Ag2GeS3 (Imm2) by r2SCAN shifted to the HSE06 gap -> theoretical blueshift of the absorption onset from the bandgap 0.10 eV, E$_{onset}$ (direct absorption, α = 10/μm) 1.95 eV, α$_{direct}$ at λ = 589 nm 11 per μm, ideal solar conversion efficiency of a 0.5 micron thick PV cell without phonon-assisted absorption 23.8 %
PbTa$_{2}$V$_{2}$O$_{11}$ (R-3m) by r2SCAN -> bandgap (r2SCAN, SOC not included) 3.10 eV; vs measured: PbTa2V2O11 (Cm): band gap = 2.24 eV (powder, UV-vis diffuse reflectance)
Y3CuSe2 (C2/m) by HSE06 -> theoretical E$_{gap}$ 0.00 eV
ZrSn$_{2}$S$_{3}$Se$_{3}$ (P3m1), +1.5% axial strain in the [11-20] direction by r2SCAN+D3(BJ) -> average volume per atom 24.6 Å3/atom
Ba3YBi2O9 (P-3m1) by r2SCAN -> Bader partial charge averaged over Ba sites 1.60 e, Bader partial charge averaged over Y sites 2.21 e, Bader partial charge averaged over Bi sites 2.40 e, Bader partial charge averaged over O sites -1.31 e
RbTbSeS (R3m) by r2SCAN+rVV10 (remark: 4f levels left out) -> formation energy relative to the convex hull 5 meV per atom, D$_{calc}$ 5.15 g cm⁻³
BaSrSn (Pnma) by r2SCAN+SOC (remark: The undoped crystal's own electrons and holes change the coefficient by 10 μV/K or more up to 10¹⁹ per cm³ at 600 K and up to 10²⁰ at 900 K, and the second set's often at heavier doping and lower temperature too. Those values, of which some even have their sign reversed, hang on the gap, and on giving electrons and holes the same relaxation time. r2SCAN usually makes a gap too narrow. HSE06 gives these bands a gap of 0.33 eV) -> undoped c-axis Seebeck coefficient at 300 K -372 uV/K, undoped c-axis Seebeck coefficient at 600 K -213 uV/K, undoped c-axis Seebeck coefficient at 900 K -169 uV/K
orthorhombic Ni$_{3}$(AsO$_{4}$)$_{2}$ by HSE06 -> highest Ni on-site moment magnitude within atom-centered spheres 1.73 μ_B
NaScCl$_{4}$ (Pbcn), for T = 300 K by r2SCAN+rVV10 -> third-order anharmonic force in classically sampled thermal configurations as a percent of the harmonic force 23, Γ$_{4ph}$ as a percentage of Γ$_{total}$ for heat-carrying phonons 16, off-diagonal contribution to lattice thermal conductivity in percent 33
YCd4O(BO3)3 (Cm) by HSE06 -> theoretical E$_{gap}$ 3.75 eV
R-3m Sb(0001) on Pmna PdP2O6(210) by r2SCAN+rVV10 (remark: this method failed a lab check: work of separation) -> work of separation (WoS) 0.853 J/m²
Tb$_{2}$TiO$_{5}$ (Pnma) by r2SCAN -> density of states effective mass for electrons 5.0 m_0, N$_{C}$ (300 K) 2.8e+20 cm⁻³, E$_{CB2}$ − E$_{CB1}$ 0.00 eV, effective hole mass 2.2 m_0, density of states effective mass of holes 6.9 m_0, valence band effective density of states N$_{v}$ at 300 K 4.5e+20 cm⁻³
Al$_{2}$SiSe (I-42d) by SevenNet-l3i5 (machine-learned potential) -> compression modulus 60 GPa
C$_{8}$H$_{20}$N$_{4}$P$_{2}$S$_{2}$ (P2$_{1}$/c) by r2SCAN+rVV10 -> VB1–VB2 splitting 0.00 eV
CdPb3Sn2S6 (Pm), at 3 GPa by PET-OMat-S (machine-learned potential) -> lowest zone-centre optic mode frequency (negative when imaginary) 33.13 1/cm
Zr$_{4}$IrGa (I422) by PBEsol -> theoretical E$_{gap}$ 0.00 eV